C17H14BrFO2S in P-1 / r2SCAN+rVV10 / calculated direct band gap: 3.58 eV
Bi6ZrO12 in R-3 / r2SCAN / net magnetic moment μ: 0.10 μB/atom
K3Al2As3 in P21/m, Al vacancy, in the growth that favours it most / r2SCAN+rVV10 with HSE06 band edges (remark: further charges may be stable) / defect formation enthalpy with the Fermi energy at midgap: 1.45 eV
TiNiP2 in Pnma / r2SCAN / net magnetic moment μ: 0.00 μB/atom
Co2CrGa in Fm-3m / r2SCAN / average volume per atom: 11.4 Å^3/atom [experiment: volume = 12.23 Å³/atom (diffraction)]
Cu2MnO4 in Fddd / HSE06 / calculated energy gap for one spin direction: 3.08 eV
amorphous (ZnO)₀.₃₉(SnO₂)₀.₃₃(GeO₂)₀.₂₈ / r2SCAN (remark: a learned potential made the glass) / static dielectric constant: 12.686
PdPtGe in P4/nmm, on the lattice of PdNiGe / PBEsol / density of states within about 0.2 eV of the Fermi energy: 0.137 states/eV per atom / ħω_p (directional average): 3.726 eV / basal-plane Drude plasma energy ħω_p: 3.990 eV / c-axis unscreened plasma energy: 3.131 eV / ρ0λ averaged over transport directions: 25.20 10⁻¹⁶ Ω m² / product of resistivity and electron mean free path in the ab plane: 20.74 10⁻¹⁶ Ω m²
rhombohedral Ir₈La₃Sr in R3m / r2SCAN / N(EF) with SOC: 0.68 per eV per atom
tetragonal GeSi₂ in I-4m2, +2.4% uniaxial strain along [001] / PBE0 / calculated band gap Eg: 1.64 eV
trigonal BaLiO₄P in P31c, electron transport / HSE06 with spin–orbit coupling / maximum PF/τ at 300 K: 3.1 ×10¹⁰ W/(m K² s) / maximum PF/τ at 600 K: 8.4 ×10¹⁰ W/(m K² s) / maximum PF/τ at 900 K: 15 ×10¹⁰ W/(m K² s)
Zr4AlSnN2 in P-6m2 / r2SCAN (remark: metallic, and in good metals electrons carry most of the heat) / B/G ratio: 1.63 / longitudinal sound velocity vL: 6.43 km/s / transverse speed of sound: 3.74 km/s / average sound velocity: 4.14 km/s / Debye temperature TD: 482 K / minimum lattice thermal conductivity: 1.2 W/(m·K)